Computed values

InSc₃Cd₂O₈ (#166), -3.6% biaxial strain in the (0001) plane, other dimensions held by r²SCAN+D3(BJ) → lowest optical phonon at the zone centre (negative if imaginary) 86.66 cm⁻¹, mean electronic relative permittivity 4.162, long-wavelength refractive index (mean over directions) 2.040, birefringence (extraordinary less ordinary index) 0.039
ScYC (#10) by hybrid DFT (HSE06) → volume 20.3 Å³ per atom
PtIr₃La₂P₄ (#115) by DFT (r2SCAN) → electrons per atom (filled shells, La 5d) 2.3, band centre from the Fermi level (filled shells, La 5d) -3.29 eV, electrons per atom (filled shells, La 4f) 0.2, band centre from the Fermi level (filled shells, La 4f) -2.21 eV, electrons per atom (filled shells, Ir 5d) 7.9, band centre from the Fermi level (filled shells, Ir 5d) -3.52 eV
Na2B29 (Imm2) by DFT (r2SCAN) → states at the Fermi level per eV per atom of its element (B 2p) 0.10
Al₂PtPdNi₂Ti₂ (#115) by DFT (r2SCAN) → density 8.51 g/cm³
MoTe2 on Bi2Te3 by HSE06 with r²SCAN's spin-orbit shift (remark: unreliable, as it has next to no gap) → theoretical upper sheet's gap 1.37 eV
Mg2Si2As3P (C2) by DFT (r2SCAN) (remark: signs depend on the cell's orientation) → piezoelectric strain coefficient (d34) 2.9 pC/N, piezoelectric strain coefficient (d36) 0.4 pC/N
ordered ZnSe₀.₇₅Te₀.₂₅ (#121) by DFT-PBEsol → elastic constant C33 83.47 GPa, elastic constant C44 37.42 GPa, Poisson's ratio (Hill average) 0.304, longitudinal speed of sound in a polycrystal 4.209 km/s, transverse speed of sound in a polycrystal 2.234 km/s, elastic Debye temperature 258.9 K
TiO(SO₄) (titanium(IV) oxysulfate) (#62) by HSE06, of the electrons alone, at long wavelengths → birefringence 0.150, refractive index 1.823
monoclinic hafnium dioxide, Nb_Hf–Fᵢ pair by DFT (r2SCAN) (remark: Nb_Hf–F_i can rearrange into a lower defect; F_i can rearrange into a lower defect) → binding energy (positive if they attract) (Nb_Hf(+1) + F_i(-1) → Nb_Hf–F_i(0)) 0.30 eV, binding energy (positive if they attract) (Nb_Hf(0) + F_i(-1) → Nb_Hf–F_i(-1)) 0.14 eV, binding energy (positive if they attract) (Nb_Hf(-1) + F_i(-1) → Nb_Hf–F_i(-2)) -0.01 eV
SnMg₂Se₄ (#62) by r²SCAN+rVV10 → bulk modulus 48 GPa
TbNi12B6 (R-3m) by DFT (r2SCAN) → volume 9.9 Å³ per atom; vs experiment: TbNi12B6 (Cmc21): volume = 10.18 Å³/atom (diffraction)
Y2NbCo2 (Immm) by DFT (r2SCAN) → states at the Fermi level 0.75 per eV per atom
Ru₃Nb₁₃ (#38) by DFT (r2SCAN) → unscreened plasma energy of free electrons 5.73 eV, least unscreened plasma energy over polarisations 5.58 eV, lowest plasmon 10.80 eV, plasmonic quality −ε1/ε2 at 633 nm 0.28, sunlight absorbed by an opaque piece 31 %, daylight through a 10 nm film 15 %
NiDyGe₃ (#65) by DFT (r2SCAN) → interband ε2 (0.5 eV) 31, interband ε2 (0.75 eV) 27, interband ε2 (1 eV) 21, interband ε2 (1.25 eV) 27, interband ε2 (1.5 eV) 24, interband ε2 (2 eV) 22
Ta5V5Ga6 (Pm) by DFT (r2SCAN) → density 10.8 g/cm³
ZnMoO₄·H₂O (#15) by DFT (r2SCAN) → quadrupole coupling size (Mo) 1.30 MHz, highest NQR line (Mo) 0.348 MHz, field gradient Vzz (H) 3.39 ×10²¹ V/m², field gradient's asymmetry (H) 0.10, quadrupole coupling size (H) 0.234 MHz, highest NQR line (H) 0.182 MHz
AuSc₄GeO (#63) by DFT (r2SCAN) → formation energy -1.50 eV per atom
PaTlLiS₃ (#63) by r²SCAN shifted to the HSE06 gap → refractive index at 589 nm (along a) 2.51, refractive index at 589 nm (along b) 2.37, refractive index at 589 nm (along c) 2.42
SmTiO3 (Pnma), (001) surface, ending in 2 O over O by r²SCAN+U (remark: 4f levels left out) → empty surface states below conduction bottom 0.16 eV, tensile surface stress averaged over directions 2.1 N/m
Ba2Ni(BO3)2 (R-3m) by r²SCAN+U → field gradient Vzz (Ba) 18.7 ×10²¹ V/m², field gradient's asymmetry (Ba) 0.00, quadrupole coupling size (Ba) 106 MHz, highest NQR line (Ba) 53.2 MHz, field gradient Vzz (Ni) 0.29 ×10²¹ V/m², field gradient's asymmetry (Ni) 0.13
Na₃AlH₂P₂O₉ (#12), mobile electrons by HSE06 + SOC → Seebeck coefficient at 600 K (doping 1e+18 per cm³) -500 μV/K, Seebeck coefficient at 600 K (doping 1e+19 per cm³) -304 μV/K, Seebeck coefficient at 600 K (doping 1e+20 per cm³) -128 μV/K
AlSiP3 (Pnma) by HSE03 → theoretical smallest direct gap 1.725 eV
PuSm₃Cs₃S₈ (#166) by r²SCAN+rVV10 → electron effective mass 11.00 electron masses
PmLa₂K₃Te₆ (#12) by hybrid DFT (HSE06) (remark: 4f levels left out) → theoretical band gap 2.09 eV
B11 AuTi (#129) by DFT (r2SCAN) (remark: without LO-TO splitting) → highest zone-center phonon 287 cm⁻¹
ScGa (Cmmm) by DFT (r2SCAN) → absorption of a small sphere in water (400 to 700 nm) 13 μm²/μm³, absorption of a small sphere in water (700 to 1350 nm) 6.7 μm²/μm³
Tb₂CeK₃S₆ (#12) by r²SCAN+rVV10 shifted to the HSE06 gap → refractive index at 589 nm (perpendicular to the ab plane) 1.99, refractive index at 589 nm (along a) 2.10, refractive index at 589 nm (along b) 2.10
VSc₂Li₃O₆ (#2) by r²SCAN+U → electron effective mass 3.10 electron masses
Na₂UO₉P₂ (#33), V_Na, site 4a at 0.03 0.02 0 by r²SCAN with HSE06 band edges (remark: further charges may be stable) → transition level above valence band (0/-1) 1.54 eV, transition level below conduction band (0/-1) 2.77 eV
RbTlIrF6 (P-31c) by hybrid DFT (HSE06) → theoretical band gap 2.10 eV
P2₁3 CoSi(110)/I4̄2d CuGaS₂(110) by r²SCAN+rVV10 → shortest distance across 2.16 Å, interface dipole 0.19 eV